First-principles data

Q: What does r²SCAN0 give for RbCa23BiZr3O32 [No. 42]?
A: The density is 3.78 g/cm³ and the energy above competing phases is 32 meV/atom.

Task: estimate the PBEsol result for Y2AgZn4Ga3 [P-4m2].
Answer: lowest optical phonon at the zone centre (negative if imaginary) 63.18 cm⁻¹

Q: What does r²SCAN+rVV10 give for C16H4N4Cl4 [No. 2]?
A: The elastic constant (C11) is 26.2 GPa, the elastic constant (C12) is 9.6 GPa, the elastic constant (C13) is 9.1 GPa, the elastic constant (C22) is 42.2 GPa, the elastic constant (C23) is 19.4 GPa and the elastic constant (C33) is 16.5 GPa.

Task: estimate the LDA result for Pd3PtAu2In6 [Immm].
Answer: density of states within about 0.4 eV of the Fermi level 0.283 states/eV per atom

Task: estimate the PBEsol result for Ruddlesden-Popper strontium orthotitanate [No. 139].
Answer: volume 13.4 Å³ per atom
Experiment gives Sr2TiO4 (I4/mmm) a volume of 13.58 Å³/atom (diffraction).

Q: What does optB86b-vdW give for Ta2Se [No. 129]?
A: The barrier to sliding is 7.60 meV/Å² and the barrier to sliding, at the harder gap if there are two is 7.60 meV/Å².

Q: What does r²SCAN give for WMnCo [No. 74]?
A: The mean Bader basin volume (W) is 15.6 Å³, the mean Bader basin volume (Mn) is 10.3 Å³ and the mean Bader basin volume (Co) is 11.4 Å³.

Task: estimate the r²SCAN result for Pr2Ta2O7Cl2 [C2/m] (at 600 K).
Answer: median speed (heat carriers along the worst direction) 1.9 km/s and median lifetime (heat carriers along the worst direction) 6.7 ps

Q: What does r²SCAN give for Ti2Mn2Ir2ZnAl [P-4m2]?
A: The mean Bader basin volume (Ti) is 9.6 Å³, the mean Bader basin volume (Mn) is 12.8 Å³, the mean Bader basin volume (Ir) is 25.4 Å³, the mean Bader basin volume (Zn) is 12.4 Å³ and the mean Bader basin volume (Al) is 6.7 Å³.

Q: What does HSE06 give for NaPmIn2I6 [No. 146] (remark: 4f levels left out)?
A: The calculated least direct gap is 3.34 eV, the calculated band gap with spin-orbit coupling is 3.17 eV and the calculated least direct gap with spin-orbit coupling is 3.26 eV.

Q: What does r²SCAN give for Rh2FeGa [No. 225]?
A: The formation energy is -0.55 eV per atom.

Q: What does HSE06 give for SnP2O6 (tin(II) metaphosphate) [No. 61]?
A: The calculated band gap is 4.87 eV.

Q: What does r²SCAN give for Hg3ZrSe2F6 [No. 164]?
A: The field gradient Vzz (F) is 2.95 ×10²¹ V/m² and the field gradient's asymmetry (F) is 0.70.

Q: What does r²SCAN give for ScRhGe [P-62m]?
A: The bulk modulus is 154 GPa.

Task: estimate the r²SCAN result for GaNb3(PO4)6 [No. 146].
Answer: rms displacement at 298 K (O, c) 0.117 Å and rms displacement at 298 K (O, perpendicular to c) 0.113 Å

Task: estimate the PBEsol result for LaGa6Zn [P4/mmm].
Answer: lowest optical phonon at the zone centre (negative if imaginary) 43.62 cm⁻¹, resistivity from phonons at 300 K (in the basal plane) 11.54 μΩ cm, resistivity from phonons at 300 K (along c) 49.54 μΩ cm, electron-phonon coupling constant λ 0.455 and electrons' mean free path at 300 K 9.064 nm